fcc Ca (space group Fm3̄m, cubic) (at 1 GPa) was studied in PET-MAD-S 1.6 (machine-learned potential), where its cell volume per atom equals 40.9 Å³ per atom. Experiment gives Ca (Fm-3m) at ambient pressure a volume of 43.63 Å³/atom (299 K, diffraction).
The (100) facet of beta-NaFeO2-type MgSiN₂ (13.3 Å film) was studied in LDA, where its E_vac − E_VBM equals 5.08 eV.
Within HSE06, ThHgAsP (space group R3m) is found to have a magnetic moment per atom of 0.00 μB/atom.
kyawthuite (BiSbO₄) was studied in r²SCAN (remark: without LO-TO splitting), where its highest phonon wavenumber at q = 0 (without LO–TO splitting) equals 774 cm-1. In the lab, it shows a highest zone-centre phonon of 783 cm⁻¹ (powder, Raman).
triclinic Tl₂MoO₄ (space group P1̄, triclinic) was studied in HSE06, where its theoretical minimum direct band gap equals 4.29 eV and its theoretical electronic band gap Eg with SOC included equals 3.98 eV.
Within HSE06, rhombohedral Cs₂TiW₃O₁₂ (space group R3̄m, rhombohedral) is found to have a cell volume per atom of 14.9 Å³ per atom.
Within time-dependent r2SCAN, CsBr3 (space group Pnma) is found to have a TDDFT principal electron energy-loss peak position of 21.0 eV.
cubic Ni₂AgSn (space group Fm3̄m, cubic) was studied in PBEsol, where its lowest q = 0 optical phonon frequency ν_opt (minus sign if imaginary) equals 149.0 cm-1.
Within r2SCAN+U, rhombohedral Co₂O₃ (space group R3̄, rhombohedral) is found to have a cell volume per atom of 9.2 Å³ per atom.
The (010) facet of orthorhombic Sb₂Te₃ (space group Immm, orthorhombic) (6.3 Å film) was studied in PBEsol, where its surface formation energy equals 0.24 J/m2.
tetragonal TaNb₂B₂ (space group P4/mbm, tetragonal) was studied in PBE, where its theoretical density equals 10.11 g/cc, its energy relative to the most stable decomposition products equals -4 meV atom⁻¹, its cohesive energy equals 7.59 eV per atom and its D(EF) equals 0.28 per eV per atom.
tetragonal CaP₂O₆ (space group I4₁cd, tetragonal) (no spin) was studied in r²SCAN, where its theoretical density equals 2.54 g/cc and its cohesive energy equals 5.56 eV per atom. When CaP2O6 (phase not stated) is measured, the density is 2.82 g/cm³ (298 K).
Within r²SCAN, cubic ScIn (space group Pm3̄m, cubic) is found to have a compression modulus of 72 GPa.
Within r²SCAN, tetragonal Sr₃NiFeO₇ (space group I4mm, tetragonal) is found to have a heat of formation of -2.25 eV per atom.
as-grown diamond (C) with 10^19 cm⁻³ B doping (growth temperature 1700 °C) was studied in VASP (PBEsol) (remark: an upper limit), where its log10 of the compensating charge concentration in cm⁻³ equals 12.
Within PBE, Fe8P (space group R-3) is found to have a heat of formation of -0.11 eV per atom.
Within r²SCAN, cubic YCu₂₆ (space group Fm3̄m, cubic) is found to have a compression modulus of 147 GPa.
TiAlN (space group I-4m2) was studied in PBEsol, where its lowest q = 0 optical phonon frequency ν_opt (minus sign if imaginary) equals 144.9 cm-1.
Within r²SCAN, orthorhombic ZnCrO₄ (space group Cmcm, orthorhombic) is found to have a Fröhlich αe of 3.33, a binding energy of the large electron polaron of 181.5 meV, a Fröhlich hole–LO-phonon coupling constant α of 2.58 and a large hole polaron binding energy of 137.9 meV.
Within the learned potential PET-OMATPES, at its own relaxed structure and not DFT's, MnInOsO6 (space group P-421m) is found to have a volume V after geometry optimisation with a machine-learned force field of 10.94 Å³ per atom, a formation energy from a machine learning potential at its own optimized geometries of -1.513 eV per atom and a MLIP energy above competing phases (MLIP-relaxed structures) of 57 meV atom⁻¹.
Within BEEF-vdW, orthorhombic YbSnSb (space group Cmcm, orthorhombic) is found to have a heat of formation of -0.53 eV per atom.
Within PBEsol, harmonic, hexagonal LuAuAl (space group P6̄2m, hexagonal) (element: Au) is found to have a one-dimensional root mean square displacement of gold atoms at 298 K (PBEsol) of 0.080 Å.
Within PBE, Zr3Tc2Zn (space group P-3m1) is found to have a heat of formation of -0.37 eV per atom.
tetragonal CrTiO₅ (space group P4/n, tetragonal) was studied in r²SCAN, where its ε∞ (r2SCAN) equals 5.25.